Simulation summary

Calculations on LiPtF6 (R-3) with DFT-HSE06 yield a band gap by HSE06 of 1.27 eV.
Calculations on Rh(HF2)F2 (P21/c) with DFT-r2SCAN yield a density of 4.53 g/cm³, an energy above competing phases of 17 meV/atom and a cohesive energy of 3.62 eV/atom.
Calculations on Rb2ThBr6 (I4/m) with r²SCAN+rVV10 yield a density of 4.44 g/cm³, an energy above competing phases of -38 meV/atom and a cohesive energy of 3.91 eV/atom.
With DFT-HSE06, we obtain for CsZnGaTe3 (C2221) a calculated least direct gap of 2.20 eV.
Calculations on TaWTi2 (Fm-3m) with DFT-r2SCAN yield a bulk modulus of 175 GPa.
Calculations on PbSnO3 (R-3) with DFT-r2SCAN yield a lowest optical vibration of 86 cm⁻¹ and a width of negative permittivity between 30 and 330 cm⁻¹ of 4 cm⁻¹.
With PET-MAD corrected by r²SCAN, by classical dynamics at 300 K, we obtain for YBO3 (R-3c) (temperature: 1200) a linear thermal expansion at 300 K in dynamics under a potential corrected by DFT of 3.9 10⁻⁶/K.
Calculations on KNaC6Cl (R3m) with r²SCAN+rVV10 yield a least plasma energy over polarisations of 1.16 eV, a share of sunlight that a flat surface absorbs of 48 %, a plasmonic quality −ε1/ε2 at 633 nm of 2.58 and a reflectance at 633 nm of 59 %.
Calculations on Al3BP4 (P-43m) with DFT-PBEsol (remark: doubtful) yield a static permittivity of 11.
With r²SCAN+rVV10, we obtain for Hg2Ta3S6 (Amm2) a net moment of 0.0 μB per atom.
With DFT-PBEsol, we obtain for Ca2AsBr (R-3m) a mean electron mass of 0.43 electron masses.
Calculations on KCrV3O5 (Pm) with r²SCAN+U yield a volume of 11 Å³ per atom.
With DFT-r2SCAN, we obtain for ε-ZrH2 (at 16 GPa) a resistivity from phonons at 300 K (in the basal plane) of 9.839 μΩ cm, a resistivity from phonons at 300 K (along c) of 9.670 μΩ cm, an electron-phonon coupling constant λ of 0.178 and an electrons' mean free path at 300 K of 20.78 nm.
Calculations on D022 VAl3 (I4/mmm) (+2% biaxial strain in the (001) plane) with DFT-r2SCAN yield a volume of 15 Å³ per atom.
With DFT-r2SCAN, we obtain for Sr2NiRuO6 (I4/m) a density of 6.05 g/cm³, an energy above competing phases of 43 meV/atom, a cohesive energy of 5.17 eV/atom and a states at Fermi level of 0.56 per eV per atom.
Calculations on KF (Fm-3m) (+2% biaxial strain in the (001) plane, other dimensions held) with PBE0@PBE yield a calculated band gap of 9.0 eV. When unstrained KF (rock salt, Fm-3m) is measured, the band gap is 10.8 eV (mostly low-temperature values).
Calculations on 3R-LaCuO2 (at 4 GPa) with DFT-r2SCAN yield a volume of 17 Å³ per atom. In the lab, LaCuO2 (R-3m) at ambient pressure shows a volume of 18.10 Å³/atom (diffraction).
With DFT (LDA), we obtain for LiRhAl2 (Fm-3m) a volume of 13 Å³ per atom. Measurements on LiRhAl2 (Fm-3m) find a volume of 13.35 Å³/atom (diffraction).
Calculations on IrCo (R-3m) (-0.8% biaxial strain in the (11-20) plane) with DFT-PBEsol yield a net moment of 0.0 μB per atom.
With DFT (LDA), we obtain for NbP (I41md) a volume of 15 Å³ per atom.
With DFT-PBEsol, we obtain for ordered In0.25Al0.75As (R3m) a bulk modulus of 67 GPa.
Calculations on Sc4S3N (Pm-3m) with rSCAN yield a density of states within about 0.4 eV of the Fermi level of 0.371 states/eV per atom.
With DFT-r2SCAN, we obtain for CdTlSb (P4/nmm) an energy of formation of -0.1 eV per atom.
With r²SCAN, averaged at 300 K, we obtain for ordered LuOI0.5Br0.5 (R-3m) a mean hole mass of 0.93 mₑ.